Simulation summary

CuMo6Se6 (C2/m) was studied in r²SCAN+rVV10, where its calculated band gap Eg equals 0.00 eV.
Within r²SCAN+U, MnZnAsO6 (P-31c, trigonal) (calculated at 300 K) (remark: metallic, and in good metals electrons carry most of the heat; the lattice part leaves out scattering by electrons, so may be too high) is found to have a lattice thermal conductivity along the a axis within a single 100 nm grain of 4.7 W/(m K), a phonon thermal conductivity in the b direction inside one 100 nm grain of 4.7 W/(m K) and a κL along c in a single 100 nm grain of 3.1 W/(m K).
the cubic ZnTe(110)/orthorhombic Si2N2O(100) heterointerface was studied in r²SCAN+rVV10 with HSE06 band edges, where its valence band step from Si2N2O to ZnTe equals 2.01 eV and its conduction band step from Si2N2O to ZnTe equals -2.61 eV.
AlGa3Co4 (R-3m, rhombohedral) was studied in MACE-MPA-0 (machine-learned potential), where its modulus of rigidity (Hill average) equals 86.37 GPa, its VRH-averaged elastic modulus E equals 223.7 GPa, its C11 equals 316.0 GPa, its C12 equals 124.5 GPa, its C13 equals 104.2 GPa and its C33 equals 338.1 GPa.
an amorphous Al0.9La0.1O1.5/monolayer MoTe2 gate stack was studied in r²SCAN with hybrid band edges (remark: a learned potential made the glass; this method failed its lab check), where its electron injection barrier equals 1.752 eV and its hole injection barrier equals 3.939 eV.
Ga5N2P3 (R3m) was studied in PET-MAD-S 1.6 (machine-learned potential), where its bulk modulus equals 108 GPa.
La2NCl2F (Ibam, orthorhombic) was studied in r2SCAN meta-GGA, where its mean net atomic charge of La from Bader analysis equals 2.04 e, its mean net atomic charge of N from Bader analysis equals -1.65 e, its mean net atomic charge of Cl from Bader analysis equals -0.80 e and its mean net atomic charge of F from Bader analysis equals -0.83 e.
Mn3O5B (Pbam, orthorhombic) was studied in r²SCAN+U and HSE06, where its high-frequency dielectric constant equals 4.88, its ε_ion equals 7.79, its optical refractive index equals 2.21, its double refraction equals 0.404, its below-gap reflectance equals 0.142 and its clamped-ion polarisability equals 12.5 Å³ per formula unit.
EuPO4 (P21/c) was studied in HSE06+D3, where its C33 equals 214 GPa, its C44 equals 62.3 GPa and its C66 equals 57.3 GPa.
Within HSE06 hybrid DFT, Ca4Bi2O (I4/mmm) (+2.4% shear strain between [001] and [100]) is found to have a me* of 0.24 mₑ.
Within HSE06 hybrid DFT, Ag3Cu2 (C2/m, monoclinic) (remark: doubtful: it relaxed to a cell whose proportions differ from the given one's by over 8%) is found to have a mean atomic volume of 15.5 Å3/atom.
Within r2SCAN meta-GGA, ZrTi2CdIn2 (I4/mmm) (on the lattice of ZrTi2ZnIn2) is found to have a lowest optical phonon frequency at Γ (imaginary shown as negative) of 84.00 cm^-1.
Fe2NbSc (Fm-3m, cubic) was studied in r2SCAN meta-GGA, where its number of 3d electrons per scandium atom in filled states equals 2.0, its Sc 3d-band center vs. EF (occupied states) equals -2.00 eV, its number of 4d electrons per niobium atom in filled states equals 4.4, its Nb 4d-band center vs. EF (occupied states) equals -2.15 eV, its number of 3d electrons per iron atom in filled states equals 6.9 and its Fe 3d-band center vs. EF (occupied states) equals -1.78 eV.
Within r2SCAN meta-GGA, VIr5Al4 (P4/mmm) is found to have a calculated band gap Eg of 0.00 eV.
Zr2GeC MAX phase (P63/mmc, hexagonal) (+2.25% (0001) biaxial strain) was studied in r2SCAN meta-GGA, where its a-axis lattice constant equals 3.417 angstrom, its cell length c equals 13.47 angstrom, its calculated density equals 6.510 g/cc, its average nearest-neighbor distance equals 2.476 angstrom, its shortest C nearest-neighbour distance equals 2.338 angstrom and its longest center-to-vertex distance in the C coordination polyhedron equals 2.338 angstrom.
MnCuRbTe2 (I-4m2, tetragonal) was studied in r²SCAN+rVV10, where its highest phonon frequency ω_max equals 215 cm^-1, its highest long-wavelength LO phonon frequency ωLO equals 215 cm^-1, its mean phonon frequency equals 104 cm^-1, its Debye temperature θD from the average phonon frequency equals 200 K, its largest frequency gap in the phonon band structure equals 52 cm^-1 and its zero-point energy (ZPE) equals 19.4 meV per atom.
NpAsSe (P21/m) was studied in r2SCAN meta-GGA, where its mean net atomic charge of Np from Bader analysis equals 1.70 e, its mean net atomic charge of As from Bader analysis equals -0.55 e and its mean net atomic charge of Se from Bader analysis equals -1.16 e.
Within r2SCAN meta-GGA, NHS2O4F2 (P21, monoclinic) is found to have a r²SCAN energy gap without spin-orbit interaction of 6.92 eV.
Within r²SCAN+rVV10, CH5B9Br5Cs (P4/nmm, tetragonal) is found to have a highest phonon frequency ω_max of 3254 cm^-1, a mean phonon frequency of 710 cm^-1, a Debye temperature θD from the average phonon frequency of 1361 K, a largest frequency gap in the phonon band structure of 1514 cm^-1, a zero-point energy (ZPE) of 132.0 meV per atom and a gravimetric heat capacity at constant volume (298 K) of 0.442 J/(g K).
In the lab, Sr2MgB2O6 (C2/m) shows a volume of 11.35 Å³/atom (113 K, diffraction). Within r2SCAN meta-GGA, Sr2MgB2O6 (R-3m, rhombohedral) is found to have a mean atomic volume of 11.3 Å3/atom.
Within r²SCAN+rVV10, SnAgYTe3 (P21/m, monoclinic) is found to have a distance to the convex hull of 48 meV per atom, a cohesive energy of 3.85 eV per atom, a calculated density of 6.45 g/cc and an energy of formation including the spin-orbit interaction of -0.760 eV per atom.
Si-site Al (AlSi) in chalcopyrite zinc silicon diphosphide (at the chemical potential limit most favorable to the defect) was studied in r²SCAN with HSE06 band edges, where its formation energy for EF in the middle of the band gap equals 0.13 eV.
Within r2SCAN meta-GGA, La3Ni2Si2 (Immm) is found to have a density of electronic states at εF of 0.79 per eV per atom.
Within r²SCAN+rVV10, HfO2–SiO2–Al2O3 glass (54 mol% HfO2, 40.2 mol% SiO2, 5.8 mol% Al2O3) (remark: a learned potential made the glass; this method failed its lab check; its conductivities tend to be low) is found to have a thermal conductivity (Allen-Feldman, 100 K) of 0.341 W/(m K), a thermal conductivity (Allen-Feldman, 150 K) of 0.466 W/(m K), a thermal conductivity (Allen-Feldman, 200 K) of 0.558 W/(m K), a thermal conductivity (Allen-Feldman, 250 K) of 0.627 W/(m K), a thermal conductivity (Allen-Feldman, 400 K) of 0.748 W/(m K) and a thermal conductivity (Allen-Feldman, 500 K) of 0.789 W/(m K).
ScAuCaTe3 (P21/m, monoclinic) was studied in r²SCAN+rVV10, where its mean atomic volume equals 27.3 Å3/atom.
Within r2SCAN meta-GGA, GaPt2SrGe (P4/nmm, tetragonal) is found to have a nearest-neighbour bond length d(Pt–Ge) of 2.53 angstrom, a nearest-neighbour bond length d(Pt–Ga) of 2.54 angstrom and a nearest-neighbour bond length d(Sr–Pt) of 3.34 angstrom.
Within GGA-PBEsol, lutetium vanadate (LuVO4) (P2/c, monoclinic) is found to have a lowest optical phonon frequency at Γ (imaginary shown as negative) of 88.22 cm^-1, a ⟨ε∞⟩ of 6.155 and a polarization-averaged long-wavelength refractive index of 2.481.
A vacancy on the As sublattice (VAs) in MgSiAsP (Cc, monoclinic) was studied in r²SCAN with HSE06 band edges, where its ε(3+/2+) − Ev equals 0.16 eV, its Ec − ε(3+/2+) equals 1.70 eV, its ε(2+/+) − Ev equals 0.23 eV, its Ec − ε(2+/+) equals 1.63 eV, its ε(+/0) − Ev equals 0.87 eV and its Ec − ε(+/0) equals 1.00 eV.
Y3Mg3IrCuAg (P-6) was studied in r2SCAN meta-GGA, where its Drude plasma frequency equals 3.24 eV, its rms band velocity at the Fermi level equals 3.08 ×10⁵ m/s, its ρ0λ product equals 16.8 ×10⁻¹⁶ Ω m², its smallest intraband plasma frequency equals 2.56 eV, its largest principal value of ωp equals 4.29 eV and its figure of merit ρλ along the optimal transport axis equals 10.3 ×10⁻¹⁶ Ω m².
Within r2SCAN meta-GGA, potassium hexahydroxostannate(IV) (K2Sn(OH)6) (R-3, rhombohedral) is found to have an in-plane (ab) hole effective mass of 8.8 mₑ and a hole mass parallel to the c-axis of 4.1 mₑ.
YTiTaIr2 (I-4m2) was studied in r2SCAN meta-GGA, where its number of 5d electrons per iridium atom in filled states equals 7.9 and its Ir 5d-band center vs. EF (occupied states) equals -3.58 eV.
Within r2SCAN meta-GGA, Ga3InBa2 (Cm, monoclinic) is found to have a ratio of absorption cross-section to particle volume for a small sphere suspended in water at wavelengths of 400 to 700 nm of 11 μm²/μm³ and a ratio of absorption cross-section to particle volume for a small sphere suspended in water at wavelengths of 700 to 1350 nm of 3.2 μm²/μm³.